MnFe4Ga (space group P-1, no. 2), (021) surface plane by DFT (r2SCAN) -> specific surface energy 2.0 J/m²
Mo2AsP (space group Imm2, no. 44) by DFT (r2SCAN) -> imaginary part of the interband dielectric function at 0.5 eV 39, imaginary part of the interband dielectric function at 0.75 eV 25, imaginary part of the interband dielectric function at 1 eV 20, imaginary part of the interband dielectric function at 1.25 eV 16, imaginary part of the interband dielectric function at 1.5 eV 16, imaginary part of the interband dielectric function at 2 eV 23
C13H13OP (space group Pc, no. 7) by r²SCAN+rVV10 -> heat of formation -0.1 eV atom⁻¹
calcium zinc oxysulfide (CaZnOS) (space group P63mc, no. 186) by DFT (PBEsol) -> volume 17 Å3/atom
Sr2(VO)3(SeO3)5 (space group Pnma, no. 62) by B3LYP -> heat of formation -1.8 eV atom⁻¹
La2Ti3O9 (space group C2/m, no. 12), electrons by r²SCAN + SOC -> maximum PF/τ at 300 K 11 ×10¹⁰ W/(m K² s), maximum PF/τ at 600 K 25 ×10¹⁰ W/(m K² s), maximum PF/τ at 900 K 36 ×10¹⁰ W/(m K² s)
YCuS2 (space group P212121, no. 19) by DFT (r2SCAN) -> energy above the ground-state hull 52 meV/atom, cohesive energy 5.03 eV atom⁻¹, density 4.49 g cm⁻³
Zn2SnSiAs4 (space group I-4) by revTPSS (remark: doubtful: it includes the strain energy of another functional's geometry) -> heat of formation -0.1 eV atom⁻¹
hafnium germanate (HfGeO4) (space group I41/amd, no. 141) by hybrid DFT (HSE06) -> calculated band gap Eg 6.2 eV
MgHgSe2 (space group Cm, no. 8) by r²SCAN+rVV10 -> nearest-neighbour bond length d(Hg–Se) 2.52 Å, nearest-neighbour bond length d(Mg–Se) 2.59 Å
Li6Pb2O7 (space group P-1) by DFT (r2SCAN) -> vibrational free energy F_vib at T = 50 K 64 meV/atom, vibrational free energy F_vib at T = 100 K 62 meV/atom, vibrational free energy F_vib at T = 200 K 53 meV/atom, vibrational free energy F_vib at T = 298 K 37 meV/atom, vibrational free energy F_vib at T = 600 K -49 meV/atom, vibrational free energy F_vib at T = 1000 K -220 meV/atom
Fm-3m MgS(100) on Fm-3m Na2Te(111) by r²SCAN+rVV10 with HSE06 band edges -> hole barrier from MgS into Na2Te -0.882 eV, electron barrier from Na2Te into MgS 0.232 eV
BeGeSb2 (space group I-42d), (110) surface, 6.2 Å film by DFT (r2SCAN) -> average nearest-neighbor distance 2.461 Å, film thickness (nucleus to nucleus) 4.723 Å, closest atom–atom distance 2.390 Å
Mn5Fe (space group P-62m, no. 189) by DFT (PBEsol) -> heat of formation 0.0 eV atom⁻¹
Y2Pt2O7 (space group Fd-3m) by hybrid DFT (HSE06) -> volume 12 Å3/atom
Pb2SeTe (space group Imma, no. 74) by hybrid DFT (HSE06) -> calculated band gap Eg 0.6 eV [measured: PbSe0.5Te0.5 (alloy, Fm-3m): band gap = 0.3 eV (300 K, optical gap)]
Ag2Zn5Ga4 (space group C2/m) by DFT (r2SCAN) -> imaginary part of the interband dielectric function at 3 eV 10, imaginary part of the interband dielectric function at 5 eV 2.3
TiNb2Pt (space group P42/mmc, no. 131) by DFT (r2SCAN) -> N(EF) 0.62 per eV per atom
MgBe2As2 (space group P-3m1, no. 164) by HSE06 + SOC -> ratio of a-axis electrical conductivity to relaxation time at 600 K without doping 0.0011 ×10¹⁸ per Ω m s, ratio of a-axis electrical conductivity to relaxation time at 900 K without doping 0.031 ×10¹⁸ per Ω m s, σcc/τ at zero doping and T = 600 K 0.0011 ×10¹⁸ per Ω m s, σcc/τ at zero doping and T = 900 K 0.032 ×10¹⁸ per Ω m s
NaMnS2 (space group Pmn21, no. 31) by DFT (r2SCAN) -> maximum spin moment within an atomic sphere 3.58 μB, altermagnetic stabilisation energy, min E_other − min EAM -37 meV per magnetic atom
yttrium oxytungstate (Y2WO6) (space group P2/c, no. 13), holes by r²SCAN + SOC (remark: The holes are so heavy that they may hop rather than move in bands, which the calculation assumes) -> thermoelectric power at 300 K and a carrier density of 1e+18 cm⁻³ 729 uV/K, thermoelectric power at 300 K and a carrier density of 1e+19 cm⁻³ 530 uV/K, thermoelectric power at 300 K and a carrier density of 1e+20 cm⁻³ 333 uV/K, thermoelectric power at 300 K and a carrier density of 1e+21 cm⁻³ 150 uV/K
CeMg2Si2 (space group P4/mmm, no. 123) by DFT (r2SCAN) -> small-sphere absorption in water over the 400–700 nm range 13 μm²/μm³, small-sphere absorption in water over the 700–1350 nm range 5.3 μm²/μm³
C14H18Br2HgN2 (space group P-1, no. 2) by r²SCAN+rVV10 shifted to the HSE06 gap -> long-wavelength refractive index 1.77, ε∞ 3.12, 589 nm refractive index 1.81, birefringence in the long-wavelength limit 0.256, birefringence (λ = 589 nm) 0.287, V-number 26
VRuRhGe (space group I-4m2) by r²SCAN + SOC -> μ₀M_spin 0.11 T
SrAgBiSe3 (space group P21/m, no. 11), (010) surface plane, 4.2-Å-thick slab by DFT (PBEsol) -> specific surface energy 0.4 J/m²
Pr3Re2N6 (space group I4/mmm, no. 139) by DFT (r2SCAN) -> K0 213 GPa
Ca2MgRh2Sn3 (space group Cm) by DFT (r2SCAN) -> real part of the dielectric function at 633 nm 0.96, absorptive part ε2 of the complex permittivity for 633 nm light 13
Y2InN (space group Cmcm, no. 63) by DFT (r2SCAN) -> absorptive part ε2 of the interband dielectric function averaged from 800 to 2500 nm 15
W2O3(PO4)2 (space group Pnma) by DFT (r2SCAN) -> density 5.06 g cm⁻³, energy above the lowest-energy combination of other phases -36 meV/atom, cohesive energy 5.91 eV atom⁻¹
PmAg2PuO6 (space group R-3, no. 148) by DFT (r2SCAN) -> nearest-neighbour bond length d(Pu–O) 2.01 Å, nearest-neighbour bond length d(Ag–O) 2.28 Å, nearest-neighbour bond length d(Pm–O) 2.34 Å
MnAl2I2Br6 (space group C2/m, no. 12) by r²SCAN+U+rVV10 -> maximum spin moment within an atomic sphere 4.57 μB
LiMg3InO5 (space group Cmcm) by HSEsol -> heat of formation -2.4 eV atom⁻¹